Task: estimate the LDA result for PuSb [Fm-3m].
Answer: net spin moment 2.49 μ_B/atom
When it is measured, the saturation moment per atom is 0.335 μB (magnetization along the easy [100] axis).

Task: estimate the r2SCAN result for Y3CuSnS7 [P63].
Answer: net spin moment 0.00 μ_B/atom

Task: estimate the HSE06 result for Cr2InGaO8 [Imm2] (on the lattice of Mo2InGaO8).
Answer: net spin moment 0.17 μ_B/atom

Q: What does r2SCAN give for YAu2 [I4/mmm]?
A: The net spin moment is 0.00 μ_B/atom.

Q: What does r2SCAN give for Os2NbGa [Fm-3m]?
A: The net spin moment is 0.00 μ_B/atom.

Q: What does r2SCAN+U give for LiPu4F10 [P-1]?
A: The net spin moment is 1.53 μ_B/atom.

Q: What does r2SCAN give for K2SrCu2Ge2Se6 [C2]?
A: The net spin moment is 0.00 μ_B/atom.

Task: estimate the r2SCAN+U result for CaFe3Si4O12 [C2].
Answer: net spin moment 0.00 μ_B/atom